Calculated properties

Bi3AsTe3 (P21/m) / r2SCAN+rVV10 / volume: 33 Å³/atom
CaZn3SeTe3 (R3m), +1.6% biaxial strain in the (0001) plane / DFT (LDA) / volume: 29 Å³/atom
ScMg2Pt2 (Pmmn) / DFT (r2SCAN) / volume: 19 Å³/atom
orthorhombic Sb2Se3 (Pnma) / r2SCAN+D4 / volume: 28 Å³/atom [expt.: volume = 27.09 Å³/atom (diffraction)]
ilmenite NiTiO3, -1.5% uniaxial strain along [0001] / hybrid DFT (HSE06) (remark: not the ground state) / volume: 10 Å³/atom [expt.: unstrained NiTiO3 (R-3): volume = 10.08 Å³/atom (diffraction)]
Cs3Rb2Cl3F2 (I4/mmm) / r2SCAN+rVV10 / volume: 35 Å³/atom
ZrTiCu (P4/mmm) / DFT (r2SCAN) / volume: 17 Å³/atom
LiCa2Pd3 (R-3m) / DFT (r2SCAN) / volume: 19 Å³/atom
In3GaN4 (Pm-3m) / DFT (PBEsol) / volume: 12 Å³/atom
Fe2(C2O4)(HPO4)2·2H2O (P-1) / r2SCAN+U+rVV10 / volume: 10 Å³/atom [expt.: volume = 10.45 Å³/atom (293 K, diffraction)]
TiMo7 (P4/mmm), -2% biaxial strain in the (001) plane / DFT (PBEsol) / volume: 15 Å³/atom
LuOsB4 (Pbam) / DFT (r2SCAN) / volume: 10 Å³/atom
CsAgAsCl6 (C2) / SevenNet-l3i5 (machine-learned potential) / volume: 34 Å³/atom
β-BaHf(PO4)2 / DFT (r2SCAN) / volume: 15 Å³/atom
WCdInF6 (P312) / hybrid DFT (HSE06) (remark: doubtful: the cells may be in different spin or electronic states, so their differences needn't come from the stated change) / volume: 23 Å³/atom
Zr4In2N (I41/amd) / DFT (r2SCAN) / volume: 20 Å³/atom